Simulation summary

We ran r2SCAN0 on barium iron selenide (BaFe2Se3) [Pnma] and found that its calculated direct band gap is 2.22 eV. As measured, it has a band gap of 0.25 eV (single crystal, 300 K, optical conductivity onset from reflectivity).

When thallium cerium uranium sulfide (Tl2CeUS4) [P2/m] is calculated with DFT-HSE06, the calculated direct band gap is 1.48 eV.